According to r2SCAN+rVV10, Ba1 Bi2 Zn1 (No. 129) has an energy above hull of 3 meV/atom, a cohesive energy of 2.87 eV/atom, a states at Fermi level of 0.15 per eV per atom, an unenhanced Sommerfeld coefficient of 1.40 mJ/(mol K²), a density of 8.14 g/cm³ and a formation energy with spin-orbit coupling of -0.613 eV/atom. As measured, Ba1 Bi2 Zn1 (I4/mmm) has a Sommerfeld coefficient of 0.48 mJ/(mol K²) (at a low temperature, from the heat capacity, on a single crystal). As measured, Ba1 Bi2 Zn1 (SrZnBi2 type, I4/mmm) has a density of 7.98 g/cm³ (single crystal, X-ray density, X-ray diffraction).
At the DFT (r2SCAN) level, Ca5 Sn3 (No. 140) shows an energy above hull of 6 meV/atom, a cohesive energy of 3.28 eV/atom, a states at Fermi level of 0.25 per eV per atom, an unenhanced Sommerfeld coefficient of 4.72 mJ/(mol K²), a density of 3.61 g/cm³ and a formation energy with spin-orbit coupling of -0.758 eV/atom.